Laboratory data

- C10H9AuBrNS (P-1, Z = 2, 223 K, diffraction): unit cell volume (experimental) 559.5 Å³, or 12.16 Å³ per atom
- Sn (cubic, Fd-3m, 8 atoms per cell): unit cell volume (experimental) 275.1 Å³, or 34.39 Å³ per atom
- UB2 (hexagonal, P6/mmm, 3 atoms per cell, B-poor): unit cell volume (experimental) 33.85 Å³, or 11.28 Å³ per atom
- NpOS (tetragonal, P4/nmm, Z = 2): unit cell volume (experimental) 97.3 Å³, or 16.22 Å³ per atom